Simulation summary

We ran PBEsol on hexagonal Sc2Ni12P7 (space group #174) (compare: mixture) and found that its volume in PBEsol is 11.57 Å³ per atom and its formation energy in PBEsol is -0.852 eV per atom. In the lab, it shows a volume of 12.20 Å³/atom (295 K, diffraction).